Simulation summary

Calculations on Cu3FeS4 (space group P-43m, No. 215) with DFT (r2SCAN) yield a lightness in the CIE L*a*b* color space of 61, a CIE a* of 12, a colour coordinate b* of 8 and a C* (CIELAB color) of 15. With r2SCAN+rVV10, we obtain for Pb2PtBr8 (space group C2/m, No. 12) a VBM-referenced center of mass of the occupied Br 4p partial DOS of -1.92 eV. Calculations on ScTiCo2Sb2 (space group Pmn21, No. 31) with DFT (r2SCAN) yield an electric field gradient Vzz at Sc of 0.26 ×10²¹ V/m², a scandium electric field gradient (EFG) asymmetry parameter of 0.93, a magnitude of CQ(Sc) of 1.36 MHz, a Sc NQR frequency ν_NQR (highest line) of 0.265 MHz, an electric field gradient Vzz at Ti of -0.32 ×10²¹ V/m² and a titanium electric field gradient (EFG) asymmetry parameter of 0.58. With DFT (r2SCAN), we obtain for Fe2Co2Al (space group R-3m, No. 166) a D(E) averaged from about 0.2 eV below to about 0.2 eV above EF of 0.440 states/eV per atom, a DOS spin polarization near EF of -26.59 % and a maximum local spin moment of 2.716 Bohr magnetons. With r2SCAN+rVV10, we obtain for amorphous C63H18Si13N6 at 2.643 g/cm³ (remark: a learned potential made the glass; the glass is under strong stress; this method failed its lab check; its conductivities tend to be low) a kAF (T = 600 K) of 1.84 W/m·K. With HSE06 + spin-orbit coupling, we obtain for CB electrons in LiBa2Si3 (space group Fddd, No. 70) a (S²σ/τ)_max at room temperature of 13 ×10¹⁰ W/(m K² s), a (S²σ/τ)_max at T = 600 K of 23 ×10¹⁰ W/(m K² s) and a (S²σ/τ)_max at T = 900 K of 31 ×10¹⁰ W/(m K² s). Calculations on LiSeO3F (space group C2/m, No. 12) with SevenNet-l3i5+D3(BJ) (machine-learned potential) yield a lowest optical-branch frequency at the BZ center (negative for an imaginary mode) of 49.47 cm-1. With DFT (r2SCAN), we obtain for CrB-type NbB (space group Cmcm) a wavelength of the dip in reflectivity of 420 nm and a dip reflectivity R_dip of 42 %. With r2SCAN + spin-orbit coupling, we obtain for CuGaTe2 (space group P3m1, No. 156) (remark: The undoped crystal's own electrons and holes change the coefficient by 10 μV/K or more up to 10²⁰ per cm³ at 300 K, up to 10²¹ at 600 K and up to 10²¹ at 900 K, and the second set's often at heavier doping and lower temperature too. Those values, of which some even have their sign reversed, hang on the overlap, and on giving electrons and holes the same relaxation time. r2SCAN can close a real gap) a relaxation-time-normalized electrical conductivity of the undoped crystal parallel to the a axis at room temperature of 26 ×10¹⁸ per Ω m s, a relaxation-time-normalized electrical conductivity of the undoped crystal parallel to the a axis at 600 K of 36 ×10¹⁸ per Ω m s, a relaxation-time-normalized electrical conductivity of the undoped crystal parallel to the a axis at 900 K of 47 ×10¹⁸ per Ω m s, a σc/τ (undoped, 300 K) of 18 ×10¹⁸ per Ω m s, a σc/τ (undoped, 600 K) of 20 ×10¹⁸ per Ω m s and a σc/τ (undoped, 900 K) of 23 ×10¹⁸ per Ω m s. With DFT-PBEsol, we obtain for Y2RhSi (space group Amm2, No. 38) an ωln of 12.7 meV, a London magnetic penetration depth of the defect-free crystal of 84 nm, an intrinsic coherence length ξ0 of 363 nm and a product λ⟨ω²⟩ of EPC constant and mean square phonon frequency of 140 meV². With DFT (r2SCAN), we obtain for V6Ru5Pt (space group Cmmm) a (ρλ)_max (worst transport axis) of 12.3 ×10⁻¹⁶ Ω m² and a transport spin polarization of 21 %. Calculations on CuHg2AlS4 (space group I-4, No. 82) with r2SCAN shifted to the HSE06 gap yield a zero-frequency electronic refractive index of 2.68, a high-frequency dielectric constant ε∞ of 7.16, a refractive index at 589 nm of 2.85, a Δn(λ → ∞) of 0.100, a 589 nm birefringence of 0.088 and a direct-transition absorption onset at α = 1 × 10⁴ cm⁻¹ of 1.36 eV. With r2SCAN + spin-orbit coupling, we obtain for Ag2Si2O5 (space group Pbcn, No. 60) a S_undoped(900 K) with DOS scattering of -913 uV/K. Calculations on MgY2Co2 (space group Immm, No. 71) (1.5 GPa) with DFT-PBEsol yield a V/N of 18.6 A^3/atom. With HSE06 + spin-orbit coupling, we obtain for CB electrons in KNO3-III a Seebeck coefficient S at room temperature and doping concentration 1e+18 cm⁻³ of -635 uV/K, a Seebeck coefficient S at room temperature and doping concentration 1e+19 cm⁻³ of -437 uV/K, a Seebeck coefficient S at room temperature and doping concentration 1e+20 cm⁻³ of -243 uV/K and a Seebeck coefficient S at room temperature and doping concentration 1e+21 cm⁻³ of -84 uV/K. With DFT (r2SCAN), we obtain for silicon dissolved at low concentration in stannite Cu2HgSnSe4 (remark: it replaces Sn) a solution enthalpy at the solid solubility limit of 0.14 eV and a ΔV on adding the solute of -16.9 Å³ per solute atom. Calculations on a-Al0.53B0.29Si0.18O1.59 with r2SCAN+rVV10 (remark: a learned potential made the glass) yield a volumetric mass density of 2.643 g/cc, a Young's modulus of elasticity of 97.050 GPa, a cation coordination number (mean) of 4.004, an avg. bond length of 1.678 Å and a per-atom formation energy of -2.938 eV/atom. With DFT (r2SCAN), we obtain for NaBaOH (space group P4/nmm, No. 129) a ΔHf of -1.50 eV/atom. With DFT (r2SCAN), we obtain for the Tb 3d photoelectron line of TbMo6Se8 Chevrel phase (reference: terbium, in space group 194) a core-level binding energy shift of 2.11 eV, a ΔBE (initial-state contribution) of 1.54 eV and a core-level shift due to final-state effects of 0.58 eV. Calculations on C14H14AgN5O2 (space group P2/c, No. 13) with hybrid DFT (HSE06) yield a theoretical minimum direct band gap of 2.59 eV and a theoretical electronic band gap Eg with SOC included of 2.54 eV. Calculations on Ba2LuInSe5 (space group Cmc21, No. 36) with r2SCAN+rVV10 yield a bulk modulus B of 41 GPa. With DFT (r2SCAN), we obtain for In2HfF11 (space group Ibam, No. 72) a net spin moment μS from a spin-orbit calculation of 1.00 μB per formula unit. Calculations on CoNi2 (space group C2/m) with DFT (r2SCAN) yield a magnetization M of 1.07 μ_B/atom. Calculations on holes in MgSn2O3 (space group Pnma) with r2SCAN + spin-orbit coupling yield a Seebeck coefficient S at T = 600 K and doping concentration 1e+18 cm⁻³ of 577 uV/K, a Seebeck coefficient S at T = 600 K and doping concentration 1e+19 cm⁻³ of 379 uV/K, a Seebeck coefficient S at T = 600 K and doping concentration 1e+20 cm⁻³ of 187 uV/K and a Seebeck coefficient S at T = 600 K and doping concentration 1e+21 cm⁻³ of 45 uV/K. Calculations on PdCuIn2Bi4 (space group P3m1, No. 156) with DFT-PBEsol yield a D(E) averaged from about 0.2 eV below to about 0.2 eV above EF of 0.588 states/eV per atom. Calculations on LaRh (space group Cmcm) with DFT-PBE yield a V/N of 23.9 A^3/atom. With MACE-MPA-0 (machine-learned potential), we obtain for LiMgPtAs (space group F-43m, No. 216) a ΔHf of -0.57 eV/atom. Calculations on CB electrons in Ag5BiSe4 (space group Immm, No. 71) with HSE06 + spin-orbit coupling yield a Seebeck coefficient S at T = 900 K and doping concentration 1e+18 cm⁻³ of 8 uV/K, a Seebeck coefficient S at T = 900 K and doping concentration 1e+19 cm⁻³ of -107 uV/K, a Seebeck coefficient S at T = 900 K and doping concentration 1e+20 cm⁻³ of -203 uV/K and a Seebeck coefficient S at T = 900 K and doping concentration 1e+21 cm⁻³ of -86 uV/K. With DFT-PBEsol, we obtain for KMgBi (space group P4/nmm) a V/N of 33.0 A^3/atom. Calculations on NbCd3 (space group Pm-3m, No. 221) with LAK yield a V/N of 21.1 A^3/atom. In the lab, NbCd3 (Pm-3m) shows a volume of 18.72 Å³/atom (diffraction). With DFT (r2SCAN), we obtain for Rb3PuF6 (space group C2, No. 5) a magnetization M of 0.50 μ_B/atom. Calculations on CeNiC2 (space group Amm2) with DFT (r2SCAN) yield a ΔHf of -0.34 eV/atom.